DFT results

Zr5O2N [No. 15] by r2SCAN -> imaginary part of the interband dielectric function at 0.5 eV 50, imaginary part of the interband dielectric function at 0.75 eV 37, imaginary part of the interband dielectric function at 1 eV 27, imaginary part of the interband dielectric function at 1.25 eV 21, imaginary part of the interband dielectric function at 1.5 eV 23, imaginary part of the interband dielectric function at 2 eV 17
TiW [Pmmn] by r2SCAN -> ⟨q_Bader⟩(Ti) 1.04 e, ⟨q_Bader⟩(W) -1.04 e
ZrRh4Zn2In [P4/mmm] by r2SCAN -> enthalpy of formation -0.70 eV atom⁻¹
GaInS3 [No. 36], electron transport by HSE06 + spin-orbit coupling -> 600 K Seebeck coefficient when doped to 1e+18 carriers per cubic centimeter -406 μV K⁻¹, 600 K Seebeck coefficient when doped to 1e+19 carriers per cubic centimeter -216 μV K⁻¹, 600 K Seebeck coefficient when doped to 1e+20 carriers per cubic centimeter -85 μV K⁻¹
TiBi3Ag3S8 [No. 166] by r2SCAN -> minimum Ti–S interatomic distance 2.49 Å, minimum Ag–S interatomic distance 2.73 Å, minimum Bi–S interatomic distance 2.81 Å
CaTiO3(001) (orthorhombic perovskite type)–TiN(001) interface by r2SCAN+rVV10 -> metal–substrate distance 1.85 Å
TbRh3B2 [P6/mmm] by r2SCAN -> enthalpy of formation -0.79 eV atom⁻¹
Rb6PoO6 [No. 148] by r2SCAN -> enthalpy of formation -1.32 eV atom⁻¹
C19H14F6N2 [No. 2], pressurized to 1 GPa by PET-MAD-S 1.6+D3(BJ) (machine-learned potential) -> V/N 9.3 Å3/atom [observed: C19H14F6N2 (P-1) at ambient pressure: volume 10.38 Å³/atom (90 K, diffraction)]
GaPO4(01−12) (berlinite type)–Rh(111) interface by r2SCAN+rVV10 (remark: this method failed a lab check: a work of adhesion's change between two substrates) -> W_sep 1.13 J m⁻², work of adhesion (capped at twice the metal surface energy) 1.13 J m⁻², θ_c 125 degrees
Ti2NbB4 [Immm], Ta substituting for Nb, 1 in 5 by PBEsol -> energy of substitution -0.01 eV
double perovskite HfMgLa2O6 by r2SCAN -> rms vibrational amplitude of lanthanum along a single axis at T = 298 K 0.073 Å, rms vibrational amplitude of magnesium along a single axis at T = 298 K 0.070 Å, rms vibrational amplitude of hafnium along a single axis at T = 298 K 0.058 Å, rms vibrational amplitude of oxygen along a single axis at T = 298 K 0.084 Å